DFT results

In experiments on PbTe (Fm-3m), the band gap is 0.31 eV (rock salt, 300 K). According to LDA, rock-salt PbTe (Fm-3m) has a computed bandgap energy of 0.6 eV. According to GGA-PBEsol, GaBP2 (R3m) (strained +1.8% in shear between [0001] and [1-100]) has a compression modulus of 112 GPa. At the r2SCAN, with a core hole level, In4Ge3Se5I2 (P3m1) (element: Ge) shows an average Ge 3d5/2 binding energy (core-hole method) of 29.51 eV and a site-to-site spread in Ge 3d5/2 binding energy (max − min) of 1.58 eV. According to PET-OMAD-S (machine-learned potential), ε-In2S3 has a shear modulus (VRH average) of 24.30 GPa, a Young's modulus E in the Hill approximation of 65.97 GPa, an elastic stiffness constant C11 of 121.1 GPa, an elastic stiffness constant C12 of 69.73 GPa, an elastic stiffness constant C13 of 52.38 GPa and an elastic stiffness constant C33 of 107.8 GPa. At the HSE level, KPaF6 (R-3) shows a computed smallest valence-to-conduction band separation at the same k-point of 6.71 eV. At the r²SCAN level, Sc2WO6 (P4_2/mnm) shows a magnetic moment per atom of 0.0 μB per atom. Experimentally, ScSe (Fm-3m) has a volume of 20.09 Å³/atom (diffraction). According to r2SCAN+rVV10, rock-salt ScSe (Fm-3m) has an average volume per atom of 20 Å³/atom. At the PET-MAD-S 1.6 (machine-learned potential) level, SnC (P3m1) shows an average volume per atom of 16 Å³/atom. At the GW (G0W0 from PBEsol) level, half-Heusler TiPtGe (F-43m) (P = 6 GPa) shows a computed minimum direct band gap of 2.316 eV. At the r2SCAN+rVV10 level, Sr2Ni2GeP (Pnma) shows a magnetic moment per atom of 0.0 μB per atom. At the r²SCAN level, Ba2CuNbO6 (I4/mmm) shows a magnetic moment per atom of 0.0 μB per atom. At the SevenNet-l3i5 (machine-learned potential) level, Sr2ScNbO6 (P4/mmm) shows a lowest zone-center optical phonon frequency (negative if imaginary) of -177.2 1/cm. When MoO2 (monoclinic, P21/c) is measured, the formation enthalpy is -589 kJ/mol. According to r2SCAN+D3(BJ), MoO2 (Fd-3m) has an enthalpy of formation of -1.7 eV atom⁻¹. At the HSEsol level, TlCaI3 (R-3) shows a computed bandgap energy of 4.0 eV. At the PBE0@PBE level, Ga2AlInO6 (R3) shows a computed bandgap energy of 5.0 eV. Measurements on BiB3O6 (C2) find a density of 4.896 g/cm³. According to r²SCAN, BiB3O6 (R3) has a D_calc of 4.80 g/cm³, an energy relative to competing phases of 45 meV/atom and a cohesive energy E_c of 6.05 eV atom⁻¹. At the GGA-PBE level, CaAgP (P-62m) shows a magnetic moment per atom of 0.0 μB per atom. At the r2SCAN+rVV10 level, PdSeS (Pca2_1) shows an energy per unit area required to peel a layer from the bulk of 26.4 meV/Å^2. According to r²SCAN, LuTaW4 (F-43m) has an enthalpy of formation of 0.0 eV atom⁻¹. According to r2SCAN+rVV10, Ge2HI (P3m1) has a conduction-band density of states effective mass of 0.11 m_0, a smallest principal value of the conduction-band effective mass tensor of 0.04 m_0, a heaviest principal electron mass of 1.39 m_0, a splitting between the lowest and next conduction bands at the conduction band minimum of 2.27 eV, a hole density-of-states effective mass of 1.38 m_0 and a lowest hole effective mass in any crystal direction of 0.57 m_0. At the HSE level, AcZn3N3 (P6_3/mmc) shows an enthalpy of formation of -0.2 eV atom⁻¹. As measured, Na2S (Fm-3m) has a volume of 23.39 Å³/atom (diffraction). According to GGA-PBEsol, antifluorite Na2S has an average volume per atom of 23 Å³/atom. At the LDA level, beta-Li3Sb (-1.6% equibiaxial strain in (001)) shows a hole effective mass m_h* harmonically averaged over directions of 0.272 m_0, a total energy per atom referenced to zero strain of 1.382 meV/atom and an average in-plane stress (tensile positive) of -0.841 GPa. At the GGA-PBE level, CaAs (P-62m) shows a D_calc of 3.58 g/cm³, an energy relative to competing phases of -38 meV/atom, a cohesive energy E_c of 3.53 eV atom⁻¹ and a density of states at the Fermi level of 0.09 per eV per atom. Experimentally, bulk GeO2 (rutile, P42/mnm) has a band gap of 4.6 eV (single crystal, spectroscopic ellipsometry). According to revPBE+D3(BJ), the rutile GeO2(110) surface (film 6.3 angstroms in thickness) has a computed bandgap energy of 2.0 eV. At the GGA-PBEsol level, Cs3Zr4Se8 (R3m) shows a D_calc of 5.43 g/cm³ and a density of states at the Fermi level of 0.41 per eV per atom. According to r²SCAN, Mg4Pd5As4 (P-43m) has a D_calc of 6.75 g/cm³, a cohesive energy E_c of 3.54 eV atom⁻¹ and a density of states at the Fermi level of 0.376 per eV per atom. At the r²SCAN level, the Ag2CuSn(010) surface (Pm) (film 16.0 angstroms in thickness) (remark: doubtful: it includes the strain energy of another functional's geometry) shows a γ_surf of 0.7 J/m². Experiment gives Al2Si2O7 (metakaolinite) a formation enthalpy of -792.7 kcal/mol (298 K). According to r²SCAN, Al2Si2O7 (P-31m) has an enthalpy of formation of -3.1 eV atom⁻¹. At the HSE06 with spin-orbit coupling level, HgZn2S3 (Imm2) shows a computed bandgap energy of 2.1 eV. According to r²SCAN, NaZn2InSn (P4/nmm) has a D_calc of 5.62 g/cm³, a cohesive energy E_c of 2.01 eV atom⁻¹ and a density of states at the Fermi level of 0.27 per eV per atom. According to the Bethe-Salpeter equation (on r2SCAN's bands), pseudobrookite-type MgTi2O5 has a BSE-calculated electron–hole binding energy of the lowest-lying spin-singlet exciton of 0.699 eV, an energy separation from S_1 to the first bright excitonic state of 182 meV, an energy difference ΔE between the first non-dark singlet state and the lowest singlet state of 182 meV, a total oscillator strength of the lowest bright exciton of 2.15 per nm³, a first bright exciton's oscillator strength in its most strongly absorbed polarisation of 6.4 per nm³ and a singlet–triplet exchange splitting of the lowest exciton of 35.2 meV.